Simulation summary

formula	space group	case	functional	remark	result	expt.
Cu2HgI4	I-4, no. 82	-	r2SCAN with spin-orbit coupling	-	split-off energy Δ_0 at the VBM in r²SCAN 0.413 eV; VB-edge spin splitting Δ_v from r2SCAN 1 meV; valence-band-edge Rashba constant calculated with r²SCAN 0.07 eV Å; spin splitting at the bottom of the conduction band with the r2SCAN meta-GGA 1 meV; α_R (CBM, r2SCAN) 0.15 eV Å	-
KYbV2O7	C2, no. 5	-	the Hubbard-I limit (on PBEsol, with multiplets scaled to measurement)	-	Hubbard-I lanthanide valency 3; charge transfer energy Δ_CT from the occupied bands to the 4f shell 4.1 eV	-
Zr2SiSb3	P-4m2, no. 115	-	DFT-PBE	-	net spin moment 0.00 μB/atom	-
Rb2KNaS6	Cm, no. 8	-	MACE-MPA-0+D3(BJ) (machine-learned potential)	-	Debye temperature from elastic wave velocities 200.6 K	-
ZrSSe	P3m1, no. 156	nanosheet, thickness of 4 layers	PBE+D3(BJ)	-	energy of cleavage 0.46 J/m²	-
WAs	I41md, no. 109	-	DFT-PBEsol	-	mean density of states in a window of roughly ±0.2 eV centred on E_F 0.634 states/eV per atom; average electron speed at the Fermi level 4.093 10⁵ m/s; G_VRH 87.26 GPa; E_VRH 231.5 GPa; C11 335.1 GPa; C12 196.4 GPa	-
AlNbO4	C2/c	-	DFT (LDA)	-	cell volume per atom 9.2 Å³/atom	-
RbTlTe	P213	-	DFT-HSE06	-	calculated lowest direct bandgap 2.04 eV	-
YLuSi2O7	C2, no. 5	at a pressure of 6 GPa	DFT-PBEsol	-	low-frequency dielectric constant 9.0	-
CoF3	P42/mnm, no. 136	-	r2SCAN+U	-	crystallographic density D_x 4.02 g/cm³; E_compound − E_competing phases 30 meV/atom	CoF3 (hexagonal, R-3c): density 3.88 g/cm³
VW3(110)	Fm-3m, no. 225	-	DFT-r2SCAN	-	work function Φ 4.80 eV	-
Al3Sc containing 3% tantalum in place of scandium	-	-	VASP (PBEsol), unrelaxed	-	γ_APB (glide plane) 669 mJ/m²; γ_APB (cross-slip plane) 492 mJ/m²; relative change in unit-cell parameter caused by the solute -0.470 %	-
ZnSiN2	P3m1, no. 156	at a pressure of 4.5 GPa	DFT-PBEsol	-	lowest q = 0 optical phonon frequency ν_opt (minus sign if imaginary) 160.0 cm-1; isotropic average of the lattice thermal conductivity tensor at 300 K 70.96 W/(m·K); lattice contribution to the thermal conductivity normal to the c axis at 300 K 78.69 W/(m·K); lattice thermal conductivity in the c direction at 300 K 55.49 W/(m·K); κ_l,avg (300 K, no isotope scattering) 83.43 W/(m·K)	-
TiNbMoAl	F-43m, no. 216	lattice parameters set to TiNbMoRu values	DFT-PBEsol	-	average electron speed at the Fermi level 2.416 10⁵ m/s; G_VRH 57.41 GPa; E_VRH 158.0 GPa; C11 258.2 GPa; C12 189.7 GPa; C44 81.11 GPa	-
CdZnTe2	P-4m2, no. 115	-	DFT-PBEsol	-	Debye temperature from elastic wave velocities 187.3 K	-
perovskite YMnO3	-	-	r2SCAN+U	-	crystallographic density D_x 5.60 g/cm³	YMnO3 (hexagonal, P63cm): density 5.14 g/cm³ (single crystal)
TiW6(110)	C2/m, no. 12	8.6 Å slab	SevenNet-l3i5 (machine-learned potential)	-	surface energy σ 4.01 J/m²	-
Cd2SSe	R-3m, no. 166	Cl substitutional on S, Cl doping level: 25%	DFT-r2SCAN	doubtful	mean density of states in a window of roughly ±0.4 eV centred on E_F 0.097 states/eV per atom	-
KSbTe2	P63/mmc, no. 194	-	r2SCAN+rVV10	-	low-frequency dielectric constant 47.0	-
LaAl2Ge2	P-3m1, no. 164	+2% [0001] uniaxial strain	DFT-r2SCAN	-	mean density of states in a window of roughly ±0.2 eV centred on E_F 0.358 states/eV per atom; isotropically averaged Drude plasma energy 4.323 eV; ab-plane unscreened plasma frequency 5.083 eV; ħω_p,c 2.097 eV; mean ρ_0 × λ over crystal directions 18.28 10⁻¹⁶ Ω m²; in-plane ρλ product 13.47 10⁻¹⁶ Ω m²	-
ullmannite-type PdSbS	P213	-	DFT (LDA)	-	cell volume per atom 19.0 Å³/atom	-
Al4P3As	P-4m2, no. 115	-	GFN1-xTB (tight binding)	-	cell volume per atom 21.5 Å³/atom	-
half-Heusler ScPdSb	F-43m, no. 216	-	DFT-r2SCAN	-	cell volume per atom 21.2 Å³/atom	-
Mg2FeO3	C2/m, no. 12	-	r2SCAN+U	-	crystallographic density D_x 4.39 g/cm³; E_compound − E_competing phases 14 meV/atom	-